Task: estimate the r2SCAN result for monoclinic NaMn₂Te₃ [No. 12].
Answer: maximum on-site magnetic moment 4.27 μB, spontaneous magnetization 0.00 T and min(E_non-FM) − E_FM -169 meV per magnetic atom

Q: What does r2SCAN+rVV10 give for tetragonal Ba₄Mn₂As₂Te₃ [No. 139]?
A: The maximum on-site magnetic moment is 3.94 μB, the spontaneous magnetization is 0.00 T and the min(E_non-FM) − E_FM is -444 meV per magnetic atom.

Task: estimate the r2SCAN result for orthorhombic UFeSi [No. 62] (remark: the magnetic order is undecided).
Answer: maximum on-site magnetic moment 2.05 μB, spontaneous magnetization 0.12 T and magnitude of the spin polarization at the Fermi level 12 %

Task: estimate the r2SCAN+U result for triclinic Cu₃Nb₂O₈ [No. 2].
Answer: maximum on-site magnetic moment 0.71 μB, spontaneous magnetization 0.00 T and min(E_non-FM) − E_FM -7 meV per magnetic atom
In experiments on it, the ordered moment is 0.69 μB (triclinic, polar helicoidal magnetic phase, powder, for Cu, 1.6 K).